{"formula": "Co2NiPdN", "sg": "P4/mmm", "xc": "r2SCAN", "bulk modulus [GPa]": 215}
{"formula": "Fe3Se4 (triiron tetraselenide)", "sg": "C2/m", "xc": "r2SCAN", "bulk modulus [GPa]": 28}
{"formula": "BaNiIrZn", "sg": "R3m", "xc": "r2SCAN", "bulk modulus [GPa]": 79}
{"formula": "RhTi2Se4", "sg": "C2/m", "xc": "r2SCAN", "bulk modulus [GPa]": 91}
{"formula": "Ba2PdHfO6", "sg": "Fm-3m", "xc": "r2SCAN", "bulk modulus [GPa]": 168}
{"formula": "rock-salt ZrC", "sg": "Fm-3m", "expt.": "bulk modulus = 206 GPa (298 K)", "xc": "vdW-DF2", "bulk modulus [GPa]": 199}
{"formula": "Tl4PbTe3", "sg": "I4/mcm", "xc": "r2SCAN+rVV10", "bulk modulus [GPa]": 33}
{"formula": "NbP", "sg": "P-6m2", "expt.": "NbP (I41md): bulk modulus = 207 GPa (synchrotron XRD in a diamond anvil cell)", "xc": "r2SCAN", "bulk modulus [GPa]": 192}
{"formula": "LiAgF4", "sg": "C2/c", "xc": "r2SCAN", "bulk modulus [GPa]": 41}
{"formula": "face-centered cubic iridium", "expt.": "bulk modulus = 370 GPa (polycrystal, 298 K)", "xc": "PET-OMat, Reuss's bound at 300 K, on a structure that the potential relaxed and DFT didn't", "bulk modulus [GPa]": 327}
{"formula": "CuZnF5", "sg": "P21/c", "xc": "r2SCAN", "bulk modulus [GPa]": 56}
{"formula": "Pb4Ti3VO12", "sg": "I4mm", "xc": "r2SCAN", "bulk modulus [GPa]": 73}
{"formula": "Ca6Si2ON", "sg": "Fm-3m", "xc": "r2SCAN", "bulk modulus [GPa]": 64}
{"formula": "stannite-type Cu2CdGeTe4", "xc": "r2SCAN+rVV10", "bulk modulus [GPa]": 54}
{"formula": "Ti3InO", "sg": "Cmcm", "xc": "r2SCAN", "bulk modulus [GPa]": 141}
{"formula": "MgP4O8", "sg": "P-1", "xc": "PBEsol", "bulk modulus [GPa]": 32}
{"formula": "La6Ge2AsTe3", "sg": "C2/m", "xc": "r2SCAN+rVV10", "bulk modulus [GPa]": 61}
{"formula": "Sc2Mg3Ag2Au", "sg": "P-4m2", "xc": "r2SCAN", "bulk modulus [GPa]": 72}